compound & symmetry & case & method & result & expt. \\
\hline
Tc3Al & P6_3/mmc, No. 194 & - & a learned potential, harmonic, on a structure that the potential relaxed and DFT didn't & upper edge divided by lower edge of the lowest-frequency gap in the phonon spectrum computed with a machine-learning force field (1 without a gap) 1; vibrational zero-point energy calculated with a machine learning force field 34.1 meV atom⁻¹; S_vib (298 K, MLIP) 124.0 J/(mol K) & - \\
perovskite BaSnO3 & - & - & PBEsol & lowest zone-center optical phonon frequency (negative if imaginary) 125.0 cm^-1; isotropically averaged linear thermal expansion coefficient (TEC) at 300 K 9.866 ×10⁻⁶ K⁻¹; heat-capacity-weighted average of the mode Grüneisen parameters at 300 K 1.826; isobaric heat capacity Cp at T = 300 K 106.15 J/(mol K); entropy at 298.15 K 126.40 J/(mol K) & linear thermal expansion coefficient = 9.3 10⁻⁶/K (cubic, ceramic, 273 to 593 K) \\
SrHCl & P4/nmm, No. 129 & - & r2SCAN, quasi-harmonic to first order, at constant pressure & Cp(300 K) from r2SCAN 57.0 J/(mol K) & - \\
CaPtN & P4_2/mmc, No. 131 & - & PBEsol, harmonic & ω_upper/ω_lower for the first phonon band gap (PBEsol, 1 if none) 1.16; PBEsol zero-point energy 51.6 meV atom⁻¹; S_vib (298 K, PBEsol) 86.1 J/(mol K) & - \\
Hf3Te4 & C2/m, No. 12 & element: Te & a learned potential, harmonic, at constant volume, on a structure that the potential relaxed and DFT didn't & constant-volume heat capacity CV at 298 K (MLIP, harmonic approximation) 169.4 J/(mol K) & - \\
Pa7As & Fm-3m & - & PET-OMat, quasi-harmonic to first order, at constant pressure, on a structure that the potential relaxed and DFT didn't & heat capacity at constant pressure at 300 K by a learned potential 196.0 J/(mol K) & - \\
CdHgS2 & P-4m2, No. 115 & - & PBEsol & heat-capacity-weighted average of the mode Grüneisen parameters at 300 K 0.374; isobaric heat capacity Cp at T = 300 K 93.32 J/(mol K); entropy at 298.15 K 159.68 J/(mol K) & - \\
RbP2N3S & P2_1, No. 4 & - & PBEsol, harmonic & ω_upper/ω_lower for the first phonon band gap (PBEsol, 1 if none) 1.04; PBEsol zero-point energy 87.1 meV atom⁻¹; S_vib (298 K, PBEsol) 134.4 J/(mol K) & - \\
cubic SrF2 & - & - & PBEsol & lowest zone-center optical phonon frequency (negative if imaginary) 216.6 cm^-1; isotropically averaged linear thermal expansion coefficient (TEC) at 300 K 17.84 ×10⁻⁶ K⁻¹; heat-capacity-weighted average of the mode Grüneisen parameters at 300 K 1.684; isobaric heat capacity Cp at T = 300 K 69.78 J/(mol K); entropy at 298.15 K 82.05 J/(mol K) & linear thermal expansion coefficient = 18.1 10⁻⁶/K (fluorite, single crystal), Grüneisen parameter = 1.62 (fluorite, thermal expansion data), heat capacity = 69.9 J/(mol K) (295 K), standard entropy = 82.1 J/(mol K) (298 K) \\
Li3PdGe & P6_3mc, No. 186 & - & PET-MAD, harmonic (on a structure that the potential relaxed and DFT didn't) & upper edge divided by lower edge of the lowest-frequency gap in the phonon spectrum computed with a machine-learning force field (1 without a gap) 1.05; vibrational zero-point energy calculated with a machine learning force field 43.8 meV atom⁻¹; S_vib (298 K, MLIP) 146.0 J/(mol K); constant-volume heat capacity CV at 298 K (MLIP, harmonic approximation) 109.5 J/(mol K) & - \\
pyrite-type RuS2 & - & - & PBEsol & lowest zone-center optical phonon frequency (negative if imaginary) 178.7 cm^-1; isotropically averaged linear thermal expansion coefficient (TEC) at 300 K 5.955 ×10⁻⁶ K⁻¹; heat-capacity-weighted average of the mode Grüneisen parameters at 300 K 1.495; isobaric heat capacity Cp at T = 300 K 62.19 J/(mol K); entropy at 298.15 K 55.77 J/(mol K) & heat capacity = 62.2 J/(mol K) (pyrite type, 298 K), standard entropy = 56.04 J/(mol K) (powder, 298.15 K, adiabatic calorimetry) \\
Al2Si5P3 & I-4m2, No. 119 & - & PBEsol, quasi-harmonic to first order, at constant pressure, with the electrons' part, if any & isobaric heat capacity Cp at 300 K (PBEsol) 208 J/(mol K) & - \\
Ni3PtAl4 & Im-3m & - & PBEsol & isotropically averaged linear thermal expansion coefficient (TEC) at 300 K 12.40 ×10⁻⁶ K⁻¹; heat-capacity-weighted average of the mode Grüneisen parameters at 300 K 2.195; isobaric heat capacity Cp at T = 300 K 187.28 J/(mol K); entropy at 298.15 K 231.44 J/(mol K) & - \\
LaRhPtGeSi & P4/nmm, No. 129 & - & r2SCAN, harmonic & high-to-low edge ratio of the lowest-lying vibrational band gap at the r2SCAN level (1 if no gap opens) 1.33; E_ZPE (r2SCAN) 31.1 meV atom⁻¹; r2SCAN phonon entropy Sph(298 K) 172.0 J/(mol K) & - \\
InGa3As4 & P-4m2, No. 115 & - & PET-OMAD-S (machine-learned potential) & lowest zone-center optical phonon frequency (negative if imaginary) 48.32 cm^-1; isotropically averaged linear thermal expansion coefficient (TEC) at 300 K 5.874 ×10⁻⁶ K⁻¹; heat-capacity-weighted average of the mode Grüneisen parameters at 300 K 0.654; isobaric heat capacity Cp at T = 300 K 188.56 J/(mol K); entropy at 298.15 K 283.68 J/(mol K) & - \\
W3Rh12Te & P-6m2 & element: Te & a learned potential, harmonic, on a structure that the potential relaxed and DFT didn't & upper edge divided by lower edge of the lowest-frequency gap in the phonon spectrum computed with a machine-learning force field (1 without a gap) 1; vibrational zero-point energy calculated with a machine learning force field 31.2 meV atom⁻¹; S_vib (298 K, MLIP) 515 J/(mol K); Te phonon band center (MLIP) 128 cm^-1; one-dimensional root-mean-square displacement of tellurium at 298 K (MLIP) 0.067 angstrom & - \\